Q: What does MACE-MPA-0 (machine-learned potential) give for MgCdSe2 (I-42d)?
A: The E_f is -0.9 eV atom⁻¹.

Q: What does DFT-HSE06 give for LaGaTiO5 (#15)?
A: The calculated Eg is 4.5 eV.

Q: What does DFT-r2SCAN give for CaAu2Al3 (#12)?
A: The product of resistivity and electron mean free path along the least favourable axis is 27.0 ×10⁻¹⁶ Ω m².

Task: estimate the the study of doping limits (r²SCAN+rVV10, against HSE06's band edges) result for KSmTe2 (R-3m).
Answer: p-type pinning level E_pin − E_VBM -0.16 eV, n-type doping limit below the CBM -0.62 eV and lower of the two doping limits, each measured into the gap from its band edge -0.62 eV

Q: What does r²SCAN+rVV10 give for a (110)-oriented surface of manganese(II) telluride (MnTe) (#216)?
A: The surface ionization energy is 5.8 eV.
In the lab, MnTe (P63mc) shows a surface ionisation energy of 5 eV (film, UPS work function plus XPS valence-band maximum).

Q: What does DFT-r2SCAN give for TaIrSi (#11)?
A: The mean Ta Bader volume is 13.4 Å^3, the mean Ir Bader volume is 19.6 Å^3 and the mean Si Bader volume is 11.3 Å^3.

Q: What does r²SCAN+rVV10 with HSE06 band edges give for CuGaSe2(110) grown on SiC2N4(100), fit 2?
A: The VBM of the film relative to the substrate is 1.59 eV and the CBM of the film relative to the substrate is -2.61 eV.

Task: estimate the r²SCAN+rVV10 result for In2SiSeS2 (C2/m).
Answer: crystallographic density Dx 4.25 g/cc

Task: estimate the DFT-r2SCAN result for Sc2NbRu5B2 (#127).
Answer: Ru–B nearest-neighbor distance 2.21 Å, Nb–Ru nearest-neighbor distance 2.64 Å and Sc–B nearest-neighbor distance 2.73 Å

Q: What does DFT-r2SCAN give for NbPd2 (#139)?
A: The Nb–Pd nearest-neighbor distance is 2.75 Å.

Task: estimate the DFT-HSE06 result for the Ru 3d5/2 level in marcasite-type ruthenium diarsenide.
Answer: BE relative to the VBM 277.85 eV

Task: estimate the DFT-r2SCAN result for Ti2PtGa (P4/mmm).
Answer: product of resistivity and electron mean free path along the least favourable axis 17.8 ×10⁻¹⁶ Ω m²